First-principles data

1T-Nb2CS2, along: 0 0 1 / r2SCAN+rVV10 / peak tensile stress σ_max of the ideal crystal: 1.9 GPa / strain at ultimate tensile strength (UTS): 8 %
VTaNbC3 (space group P3m1, No. 156), neutral Nb vacancy, 24-atom supercell / r2SCAN meta-GGA / density of states within about 0.4 eV of the Fermi energy: 0.325 states/eV per atom
LiAgBi (space group P63/mmc, No. 194) / r2SCAN meta-GGA / atomic volume: 22 Å³ per atom
CuAlSeS (space group Pmm2, No. 25) / HSE06 hybrid DFT / atomic volume: 20 Å³ per atom
L21 Co2ZnGe, double counting: fixed, kelvin: 600 / PBEsol+DMFT at 600 K with a fixed double counting, paramagnetic / gap in the paramagnetic DMFT spectral function: 0.0 eV / DMFT quasiparticle mass enhancement m*/mb: 1.5 / DMFT-calculated electronic heat capacity coefficient per f.u.: 9.9 mJ/(mol K²) / DMFT long-time local moment along one axis in the paramagnetic state, maximum over sites: 0.2 μB / largest unscreened (instantaneous) local moment along one axis within DMFT: 1.35 μB
RbNaMn2O4 (space group P21, No. 4) / r2SCAN+U+rVV10 / density: 4.47 g/cm^3 / energy relative to competing phases: 89 meV per atom
CuSbI (space group R-3m, No. 166) / HSE06+D3 / formation energy per atom: -0.1 eV atom⁻¹
CaTl2Pb (space group I4/mmm), wavelength: 633, thickness: 10 / DFT (PBEsol) / minimum plasma energy over polarizations: 5.53 eV / optical reflectance for 633 nm light: 76 % / plasmonic figure of merit −ε′/ε″ at 633 nm: 1.06 / lightness L*: 89 / color coordinate a*: -1 / b*: 3
Bi2Se2Te, sheet, two monolayers in the same orientation, selenium above tellurium / vdW-DF-cx / bilayer binding energy: 0.399 J/m²
RhOF (space group Pmn21, No. 31) / DD-r2SCANH with spin-orbit coupling / DD-r²SCANH direct–fundamental gap difference Eg,dir − Eg: 0.09 eV
rock-salt LiI, uniaxial strain ∥ [001]: +1% / DFT (PBEsol) / atomic volume: 26 Å³ per atom; vs measured: unstrained LiI (Fm-3m): volume = 27.00 Å³/atom (diffraction)
Cs2PbO2 (space group P-1) / r2SCAN+rVV10 / formation energy per atom: -1.4 eV atom⁻¹